Calculated properties

At the TASK level, RbPO3 (space group P21/c) shows a calculated bandgap of 8.37 eV. According to r²SCANh, CuInTeS (space group Cc) has a calculated bandgap of 1.07 eV. According to DFT-LDA, TiGeO₄ (space group No. 4) (4/4 superlattice) has a calculated bandgap of 3.65 eV. At the HSE06 hybrid DFT level, YbBr2 (space group Pbca) shows a calculated bandgap of 3.31 eV. According to HSE06 hybrid DFT, SrCu₂SnSe₄ (space group No. 23) has a calculated bandgap of 1.08 eV. According to rev-vdW-DF2, Sc₃Au₂Zn (space group No. 123) has a calculated bandgap of 0.00 eV. According to r2SCAN meta-GGA, CaO has a calculated bandgap of 4.20 eV. Measurements on it find a band gap of 6.9 eV (direct, from optical data). At the HSE06 hybrid DFT level, ScAlRhTa₃O₆F₁₂ (space group No. 2) shows a calculated bandgap of 2.82 eV. At the HSE06 hybrid DFT level, VNbO₄(110) (space group No. 15) (t_film = 8.8 Å) shows a calculated bandgap of 2.08 eV. At the r²SCAN+rVV10 level, Rb₄GaCl₅ (space group No. 79) shows a calculated bandgap of 4.23 eV. At the HSE06 hybrid DFT level, TaCr₄Ga (space group No. 216) shows a calculated bandgap of 0.00 eV. At the DFT (PBEsol) level, LaGaAsBi (space group No. 20) (1.5 GPa) shows a calculated bandgap of 0.00 eV. At the ωB97X level, ordered Ba₀.₇₅Sr₀.₂₅O (space group No. 221) (+4.5% shear deformation between [110] and [001]) shows a calculated bandgap of 8.36 eV. At the AM05+SOC level, Cs₂NaMnH₆ (space group No. 164) shows a calculated bandgap of 0.00 eV. According to HSE06 hybrid DFT, ScPd₅Sb (space group No. 123) has a calculated bandgap of 0.00 eV. At the HSE06 hybrid DFT level, SrSiO₃ (space group No. 19) (cell parameters taken from BaSiO₃) shows a calculated bandgap of 6.04 eV. At the DFT (PBEsol) level, Li₃TaTe₄ (space group No. 215) shows a calculated bandgap of 1.72 eV. According to HSE06 hybrid DFT, K3RhO4 (space group P-1) has a calculated bandgap of 2.32 eV. According to GW (G₀W₀@PBEsol), stishovite (SiO₂) (space group No. 136) has a calculated bandgap of 8.23 eV. Measurements on SiO2 (P42/mnm) find an optical gap of 8.75 eV (single crystal, 290 K, optical absorption threshold). At the GW (G₀W₀@HSE06) level, Ni₂GeO₆ (space group No. 12) shows a calculated bandgap of 3.31 eV. According to DFT (PBEsol), MgZr₃N (space group No. 47) (4 GPa) has a calculated bandgap of 0.00 eV. At the HSE06 hybrid DFT level, TlCoTiS3 (space group P21/m) shows a calculated bandgap of 1.04 eV. At the r2SCAN meta-GGA level, YPb₂ (space group No. 63) shows a calculated bandgap of 0.00 eV. At the r2SCAN meta-GGA level, imiterite (Ag₂HgS₂) shows a calculated bandgap of 0.88 eV.